Compound	Space group	lab value	Functional	Result
orthorhombic Sc₂IrPdGa₄	Amm2, #38	-	r2SCAN	Sc 3d orbital occupancy per atom 1.8; normalized first moment of the occupied Sc 3d projected density of states about EF -2.04 eV; Ir 5d orbital occupancy per atom 8.1; normalized first moment of the occupied Ir 5d projected density of states about EF -2.80 eV; Pd 4d orbital occupancy per atom 9.2; normalized first moment of the occupied Pd 4d projected density of states about EF -3.81 eV
Al₂O₃(011̄2) [R3̄c]/Al₄CO₄(110) [Cmc2₁] heterointerface	-	-	r2SCAN+rVV10 with HSE06 band edges	VBO (Al₂O₃ relative to Al₄CO₄) -0.453 eV; CBO (Al₂O₃ relative to Al₄CO₄) 2.53 eV
MoSeS	P-6m2	MoSeS (P3m1): optical gap = 1.68 eV (film, 1 layer, photoluminescence)	r2SCAN with spin–orbit coupling	r²SCAN energy gap with spin-orbit interaction 0.64 eV
hexagonal Zr₄C₂SeS	P6̄m2, #187	-	r2SCAN	elastic shear modulus 115 GPa; tensile modulus 280 GPa; Poisson's ratio 0.22; ρ 6.49 g/cm3; incompressibility K 166 GPa; universal anisotropy index (5G_V/GR + KV/KR − 6) 0.08